Within r2SCAN meta-GGA, GaIrSc$_2$ (Fm$\bar{3}$m) is found to have a plasma frequency ω$_p$ of 4.50 eV, a square root of the mean-square Fermi velocity of 5.64 ×10⁵ m/s and a resistivity–mean free path product (ρλ) of 14.3 ×10⁻¹⁶ Ω m². Within PET-OMat-S (machine-learned potential), Rh2O3(II)-type indium oxide is found to have an average volume per atom of 12.9 Å^3/atom. Experiment gives In2O3 (R-3c) a volume of 12.61 Å³/atom (diffraction). Within r2SCAN meta-GGA, PtMn$_2$MoN (P4/mmm) is found to have an electric field gradient V$_{zz}$ at Mo of -13.8 ×10²¹ V/m², an EFG asymmetry parameter η at the Mo site of 0.00, a modulus of the molybdenum nuclear quadrupole coupling e²Qq/h of 7.36 MHz, a highest nuclear quadrupole resonance frequency of molybdenum of 2.21 MHz, an electric field gradient V$_{zz}$ at Mn of -5.21 ×10²¹ V/m² and an EFG asymmetry parameter η at the Mn site of 0.90. Within r²SCAN+rVV10, Cs$_3$As$_2$Cl$_9$ (P$\bar{3}$m1) is found to have a Pugh's ductility index (B/G) of 1.64, a longitudinal sound velocity of 3.00 km s⁻¹, a transverse sound velocity of 1.74 km s⁻¹, a mean sound velocity v$_m$ of 1.93 km s⁻¹, a θ$_{Debye}$ of 186 K and a lower limit of lattice thermal conductivity of 0.38 W/m·K. Ag$_3$La$_2$Ba (P4/mmm) was studied in r2SCAN meta-GGA, where its unscreened Drude ħω_p equals 4.09 eV, its unscreened plasma energy (minimum over polarisation directions) equals 3.22 eV, its energy of the lowest plasmon mode equals 9.93 eV, its negative of the ratio of the real to the imaginary part of the permittivity at 633 nm equals 0.07, its solar absorptance at zero transmittance equals 44 % and its fraction of daylight transmitted by a 10-nm-thick film equals 42 %. Within r2SCAN meta-GGA, SrAgSn (Imm2) is found to have a density of states at the Fermi energy of 0.33 per eV per atom. Within r²SCAN+rVV10, Bi$_3$Pd$_3$Y (Cmc2$_1$) is found to have a crystallographic density D$_x$ of 10.62 g/cm^3, an energy relative to competing phases of 68 meV per atom, a cohesive energy per atom of 4.18 eV/atom and an electronic density of states at the Fermi level N(E$_F$) of 0.23 per eV per atom. Au$_4$Pd$_3$Ca$_2$ (Fmmm) was studied in r2SCAN meta-GGA, where its plasma frequency ω$_p$ equals 4.28 eV, its square root of the mean-square Fermi velocity equals 6.75 ×10⁵ m/s, its resistivity–mean free path product (ρλ) equals 18.7 ×10⁻¹⁶ Ω m², its ω$_p$,min equals 3.99 eV, its largest principal plasma frequency equals 4.51 eV and its electrical resistivity times electron mean free path (ρ·λ) for transport along the best axis equals 15.7 ×10⁻¹⁶ Ω m². ThNaCsBr$_6$ (P$\bar{3}$1c) was studied in r²SCAN+rVV10, where its occupied Br 4p band center relative to the valence band maximum equals -0.81 eV. Within PET-OMat-S (machine-learned potential), ZnNiPtTi (F222) is found to have an average volume per atom of 13.8 Å^3/atom. Fe2Ni9Ga (P4/mmm) was studied in r2SCAN meta-GGA, where its saturation magnetisation μ_0M_s equals 1.04 T and its spin polarisation at the Fermi level equals -45 %. a ZnSnAs$_2$(100)/ZnSnP$_2$(100) stack, coincidence cell 2 was studied in HSE06 hybrid DFT (remark: not checked against measurements), where its valence band offset (film relative to the substrate) equals 0.45 eV and its conduction band offset (film relative to the substrate) equals -0.61 eV. CsNa3Li12Ge4O16 (I4/m) was studied in HSE06 hybrid DFT, where its clamped-ion dielectric permittivity ε(∞) equals 2.72, its refr. index equals 1.65, its optical birefringence equals 0.001, its below-gap reflectance equals 0.060 and its high-frequency polarizability α$_∞$ equals 34.9 Å³ per formula unit. c-BN(110)/B$_6$O(01$\bar{1}$2) was studied in r²SCAN+rVV10, where its ideal work of separation (W$_{sep}$) equals 1.37 J/m^2, its smallest cross-interface atomic separation equals 1.56 Å and its interfacial dipole shift equals -0.907 eV. Within MACE-MPA-0 (machine-learned potential), GaTa$_4$C$_2$As (P$\bar{6}$m2) is found to have a frequency of the lowest Γ-point optical mode (negative values denote imaginary frequencies) of 57.01 1/cm. FeK$_4$O$_4$ (P$\bar{1}$) was studied in HSE06 hybrid DFT, where its calculated energy gap equals 2.60 eV. AlSc$_2$B$_6$ (Pbam) was studied in r2SCAN meta-GGA, where its density of states at the Fermi energy equals 0.16 per eV per atom. Within r²SCAN+rVV10, C$_2$H$_7$GdO$_8$S (P$\bar{1}$) is found to have a 1L electron affinity of 2.22 eV, a single-layer total magnetization of 7 μB per formula unit, a layer thickness d (between outermost atomic centres) of 7.39 Å, a stacking period per layer in the parent crystal of 7.89 Å and a shortest distance between atoms in adjacent layers of 1.72 Å. Within r2SCAN meta-GGA, CoRuRh2 (P4/mmm) is found to have a bulk modulus B$_0$ of 257 GPa. Within PBEsol + SOC, CrTa$_2$B$_2$ (P4/mbm) is found to have an electrical resistivity along the a axis at 300 K of 34 μΩ-cm and a c-axis resistivity at 300 K of 22 μΩ-cm. Within r²SCAN+rVV10, C10H17N3O6 (P-1) is found to have a hole eff. mass (a direction) of 1.7 m_e. GaFe$_4$Ti$_2$As (P4/mmm) was studied in r2SCAN meta-GGA, where its crystallographic density D$_x$ equals 8.15 g/cm^3, its energy relative to competing phases equals 181 meV per atom and its cohesive energy per atom equals 4.46 eV/atom. Sb-site Sn in antimony trioxide (Pccn) (at the defect's most favorable μ limit) was studied in r²SCAN with HSE06 band edges, where its energy of formation for net charge 0 with the electron chemical potential at the VBM equals 1.50 eV and its energy of formation for net charge -1 with the electron chemical potential at the VBM equals 2.49 eV. Within r2SCAN meta-GGA, Sr3Y2O6 (I4/mmm) is found to have a number of 4d electrons per yttrium atom in filled states of 1.4, an occupied Y 4d band center relative to the valence band maximum of -2.01 eV, a number of 2p electrons per oxygen atom in filled states of 5.1 and an occupied O 2p band center relative to the valence band maximum of -1.42 eV. SrCmIO6 (P-31c) was studied in r2SCAN meta-GGA, where its m$_e$* equals 0.66 m_e. GaAl2Te3 (C2/m) was studied in r²SCAN+rVV10, where its energy of exfoliation equals 13.8 meV/Å^2, its exfoliation energy equals 56 meV per atom and its monolayer IP equals 5.19 eV. Within r²SCAN+rVV10, C$_4$H$_{12}$Cl$_4$FeN (Pma2) is found to have an average volume per atom of 12.4 Å^3/atom. When it is measured, the volume is 13.50 Å³/atom (295 K, diffraction). P63/mmc PtSb(10-10) on C2/c Ta2O5(110) was studied in r²SCAN+rVV10 (remark: this method failed a lab check: work of separation), where its ideal work of separation (W$_{sep}$) equals 0.720 J/m^2. Within DFT-LDA, a sheet of AlSe (P63mc) (4 layers) is found to have a cleavage energy E$_{cl}$ of 0.13 J/m^2. Within r²SCAN shifted to the HSE06 gap, AuYSrS$_3$ (Cmcm) is found to have a long-wavelength index of refraction of 2.53, a clamped-ion dielectric permittivity ε(∞) of 6.42, an index of refraction n for 589 nm light of 2.71, a zero-frequency electronic birefringence Δn(0) of 0.055, a double refraction for 589 nm light of 0.069 and a direct absorption onset at α = 1 μm⁻¹ of 2.68 eV. Within HSE06 hybrid DFT, HfCu$_2$TeSe$_2$ (C2/m) is found to have a calculated E$_g$^dir of 1.11 eV, a calculated E$_g$ (with SOC) of 0.75 eV and a calculated lowest direct energy gap with spin–orbit effects of 1.03 eV. Within r²SCAN+rVV10, tungsten oxytetrafluoride (I4) is found to have an electric field gradient V$_{zz}$ at W of 16.5 ×10²¹ V/m², an EFG asymmetry parameter η at the W site of 0.00, an electric field gradient V$_{zz}$ at O of 1.15 ×10²¹ V/m², an EFG asymmetry parameter η at the O site of 0.00, a modulus of the oxygen nuclear quadrupole coupling e²Qq/h of 0.714 MHz and a highest nuclear quadrupole resonance frequency of oxygen of 0.214 MHz.